Calculated properties

According to r2SCAN meta-GGA, HfMo8Ga in P4/m (no spin) has an enthalpy of formation of -0.04 eV per atom.
At the r2SCAN meta-GGA level, vacancy-ordered double perovskite rubidium hexachloroplatinate shows a mass per unit volume of 3.873 g/cm³, an average nearest-neighbor distance of 2.601 Å, a unit-cell edge length a of 9.975 Å and a Rb-site bond length averaged over the 12 nearest neighbours of 3.530 Å. When it is measured, the density is 3.94 g/cm³ (cubic, 291 K) and a = 9.88 Å (K2PtCl6 type).
At the DFT (PBEsol) level, Cu<sub>2</sub>ZnO<sub>3</sub> in P-3m1 shows a mean atomic volume of 9.4 Å3/atom.
According to r2SCAN+D4, titanium trisulfide in P2<sub>1</sub>/m has a mass per unit volume of 3.20 g/cm³ and an E<sub>hull</sub> (compound itself excluded from the hull) of -22 meV per atom. In experiments on it, the density is 3.25 g/cm³ (x-ray).
At the PET-OMAD-S (machine-learned potential) level, Al<sub>2</sub>NP in R-3m shows a compression modulus of 158 GPa.
At the r2SCAN meta-GGA level, c-boron nitride (+3% biaxial strain in the (001) plane, other dimensions held) shows an E(ε) − E(0) of 30.44 meV per atom and a mean in-plane stress σ<sub>∥</sub> (positive = tensile) of 26.57 GPa.
At the HSE06+D3 level, Ca3AsBr3 in Pm-3m shows a mean atomic volume of 28.4 Å3/atom.
At the Boltzmann equation in PET-MAD, on a structure that the potential relaxed and DFT didn't level, NaBaBi in P-62m (temperature: 300) shows a mean phonon thermal conductivity κ<sub>ph</sub> at 300 K from the Peierls-Boltzmann equation with a learned interatomic potential of 1.64 W/(m K), a lattice thermal conductivity (LTC) along the highest-LTC direction, MLFF-based BTE, 300 K of 2.09 W/(m K), a lattice thermal conductivity along the least conductive direction at 300 K (BTE, machine-learned potential) of 1.42 W/(m K), a κ<sub>L</sub>,max/κ<sub>L</sub>,min at 300 K (MLIP, BTE) of 1.46, a MLIP-BTE average κ<sub>lat</sub> at 300 K with no isotope scattering of 1.65 W/(m K) and a phonon ⟨Γ/ω⟩ at 300 K (MLIP, BTE) of 1.7 %.
According to r2SCAN meta-GGA, Ni<sub>4</sub>H<sub>3</sub> in I-42m has a highest Γ-point phonon frequency without LO–TO splitting of 1543 cm^-1, a min. optical phonon freq. of 137 cm^-1 and a frequency of H vibrating in phase with its periodic images of 1240 cm^-1.
At the r2SCAN+rVV10 level, NaCaVO<sub>4</sub> in Cmcm shows a compression modulus of 83 GPa.
According to r2SCAN meta-GGA, CuCr<sub>2</sub>TeS<sub>2</sub>Cl in P4<sub>1</sub> has a calculated band-gap energy of 0.42 eV.
At the PET-OMAD-S (machine-learned potential) level, ZrNi<sub>2</sub>Si<sub>2</sub> in I4/mmm shows a C<sub>44</sub> of 89.98 GPa, a Voigt-Reuss-Hill Poisson ratio ν<sub>VRH</sub> of 0.324, a longitudinal acoustic velocity (polycrystalline average) of 6.258 km/s, a speed of sound (shear waves, polycrystal) of 3.196 km/s and a Debye temperature (elastic) of 448.6 K.
At the DFT (PBEsol) level, InPS<sub>4</sub> in I-4 shows a C<sub>13</sub> of 19.33 GPa, a C<sub>33</sub> of 32.82 GPa, a C<sub>44</sub> of 18.85 GPa, a Voigt-Reuss-Hill Poisson ratio ν<sub>VRH</sub> of 0.250, a longitudinal acoustic velocity (polycrystalline average) of 3.450 km/s and a speed of sound (shear waves, polycrystal) of 1.993 km/s. In the lab, it shows a C13 of 23.8 GPa (Brillouin scattering), a C33 of 40.7 GPa (Brillouin scattering) and a C44 of 22.8 GPa (Brillouin scattering).
At the HSE06 hybrid DFT level, LiInSiTe<sub>4</sub> in I-4 shows a calculated smallest valence-to-conduction band separation at the same k-point of 2.22 eV.
According to r2SCAN+rVV10, ZrSnO<sub>4</sub> in Pmn2<sub>1</sub> has a conduction-band effective mass of 0.44 m₀.
According to r2SCAN meta-GGA, WFeP2 in P21/m has a largest local moment of 2.17 Bohr magnetons, a magnetization of 0.00 T, a Fermi-level spin polarization magnitude of 0.0 % and an energy of the lowest non-ferromagnetic order relative to the ferromagnetic state of -99 meV per magnetic atom.